Simulation summary

At the a Pourbaix diagram (r2SCAN, with tabulated energies of ions and oxides) level, Ca$_{2}$In$_{3}$Al (P3m1) (pH: 7) shows an aqueous decomposition free energy ΔG$_{pbx}$ at 1.23 V and pH 7 of 5.63 eV per atom, a fraction of non-O, non-H atoms dissolved or released as gas at pH 7 and 1.23 V of 33 % and a PBR based on oxygen-containing solid products (pH 7, 1.23 V) of 1.5.

According to a Pourbaix diagram (r2SCAN+U, with tabulated energies of ions and oxides), Li$_{2}$Fe$_{2}$MoO$_{5}$ (C2/m) (pH: 7) has an aqueous decomposition free energy ΔG$_{pbx}$ at 1.23 V and pH 7 of 0.63 eV per atom, a fraction of non-O, non-H atoms dissolved or released as gas at pH 7 and 1.23 V of 60 % and a PBR based on oxygen-containing solid products (pH 7, 1.23 V) of 0.5.

According to a Pourbaix diagram (r2SCAN+U, with tabulated energies of ions and oxides), CoCrO(AsO$_{4}$) (C2/c) (pH: 7) has an aqueous decomposition free energy ΔG$_{pbx}$ at 1.23 V and pH 7 of 0.19 eV per atom, a fraction of non-O, non-H atoms dissolved or released as gas at pH 7 and 1.23 V of 67 % and a PBR based on oxygen-containing solid products (pH 7, 1.23 V) of 0.3.